First-principles data

crystal, space group, system, functional, remark, result, experiment
hexagonal K4Te2(CO3), "P-6m2, no. 187", -, HSE, -, calculated band gap 2.08 eV, -
rock-salt NaBr, "Fm-3m, no. 225", -, AM05, -, electron effective mass 0.32 m_e, -
orthorhombic Na2ZnH4, "Pmn21, no. 31", -, r²SCAN, -, formation energy -0.22 eV/atom, -
monoclinic ordered Mg0.5Cd0.5Cl2, "C2/m, no. 12", "atomically thin sheet, 1 ML", PET-OMAD-S+D3(BJ) (machine-learned potential), -, cleavage energy 0.28 J/m2, -
hexagonal ScW2B6, "P6/mmm, no. 191", -, r²SCAN, -, density 9.89 g/cm³; states at Fermi level 0.39 per eV per atom, -
trigonal LiYbCu2P2, "P-3m1, no. 164", -, r²SCAN, -, magnetic moment 0.00 μB/atom, -
orthorhombic NbMoI8, "Ccc2, no. 37", -, r2SCAN+rVV10, -, density 5.35 g/cm³; energy above competing phases 47 meV/atom; cohesive energy 2.86 eV/atom, -
tetragonal HfS2, "I41/amd, no. 141", -, derived from perturbation theory for the dielectric response (r2SCAN), -, largest principal refractive index 2.98; largest principal Born charge of Hf 6.81 e, -
rhombohedral LiLuS2, "R-3m, no. 166", -, HSE, -, calculated band gap 2.97 eV, -
trigonal LiZnAlF6, "P-31c, no. 163", -, GGA-PBE, -, volume 10.5 Å³/atom, -
AgCuSn2, Pmm2, -, GGA-PBEsol, -, lowest optical phonon at the zone centre (negative if imaginary) 35.99 cm⁻¹, -
orthorhombic AcBN2, "Cmc21, no. 36", -, r²SCAN, -, static dielectric constant 19.8, -
monoclinic Li2MnVO4, "P2/m, no. 10", "double counting: following, kelvin: 600", "PBEsol+DMFT at 600 K, paramagnetic", -, gap of the paramagnet by DMFT 0.8 eV; paramagnet's largest lasting local moment along one axis by DMFT 4.8 μB; largest instantaneous local moment along one axis by DMFT 4.78 μB, -
InAlAsSb, P3m1, +1% uniaxial strain along [11-20], DFT-LDA, -, lowest optical phonon at the zone centre (negative if imaginary) 35.27 cm⁻¹, -
tetragonal SrAl2HfO6, "P4/mmm, no. 123", at 3 GPa, r²SCAN, -, calculated smallest direct gap 3.174 eV, -
tetragonal Cs2ZnSiTe4, "I-42m, no. 121", -, r2SCAN+rVV10, -, density 5.02 g/cm³; energy above competing phases 13 meV/atom; cohesive energy 3.02 eV/atom, -
HfTa2CN2, P3m1, -, PET-MAD-S 1.6 (machine-learned potential), -, shear modulus (Hill average) 121.9 GPa; Young's modulus (Hill average) 311.9 GPa; elastic constant C11 381.5 GPa; elastic constant C12 139.5 GPa; elastic constant C13 177.5 GPa; elastic constant C33 373.4 GPa, -
tetragonal KI4, "P4/mcc, no. 124", -, GGA-PBE, -, formation energy -0.44 eV/atom, -
orthorhombic TiP2S6, "Fdd2, no. 43", -, "PBEsol, at 300 K with vibrations", -, volume at 300 K with vibrations by PBEsol 26.29 Å³ per atom, volume = 24.13 Å³/atom (diffraction)
TlPuO3, P4/mbm, -, r²SCAN, -, formation energy -2.34 eV/atom, -
orthorhombic TaNbN3, "Pnma, no. 62", -, r²SCAN, -, volume 10.0 Å³/atom, -
hcp Cd, "P63/mmc, no. 194", -, r²SCAN, without LO-TO splitting, highest zone-center phonon 91 cm-1, -
half-Heusler HfPdSn, F-43m, -, r²SCAN, -, volume 21.1 Å³/atom, volume = 20.83 Å³/atom (diffraction)
hexagonal La2IrSi3, "P6/mmm, no. 191", -, the RPA on formation and cohesion (on PBEsol's orbitals), -, formation energy by the RPA -0.89 eV per atom, -
rhombohedral GeCrTe3, "R-3, no. 148", "atomically thin sheet, 1 ML", PBE+D3(BJ), -, cleavage energy 0.44 J/m2, -
cubic LiIrZn2, "Fm-3m, no. 225", -, r²SCAN, -, density 10.26 g/cm³; cohesive energy 3.28 eV/atom; states at Fermi level 0.26 per eV per atom, -
RbAuI2, R-3m, -, GGA-PBE, -, density 3.48 g/cm³; energy above competing phases 18 meV/atom; cohesive energy 2.40 eV/atom, -
Zr2AlN MAX phase, -, -, WC, -, density of states within about 0.4 eV of the Fermi level 0.378 states/eV per atom, -
Mg2SnP2Te, Cmc21, -, r2SCANh, -, volume 27.3 Å³/atom, -
tetragonal Ti2MoAl(114) surface, "I4/mmm, no. 139", -, r²SCAN, -, surface energy 2.26 J/m2, -
triclinic MoReCl7, "P1, no. 1", -, r2SCAN+U, -, density 3.78 g/cm³; energy above competing phases 74 meV/atom, -
hexagonal CuTi4N3, "P63/mmc, no. 194", -, r²SCAN, -, "spin polarisation of the current, negative for the minority spin 0.0 %; lowest plasma frequency of any direction 3.06 eV; highest plasma frequency of any direction 3.60 eV; resistivity times mean free path 15.6 10⁻¹⁶ Ω m²; resistivity times mean free path, along the best axis 14.1 10⁻¹⁶ Ω m²; resistivity times mean free path, along the worst axis 20.0 10⁻¹⁶ Ω m²", -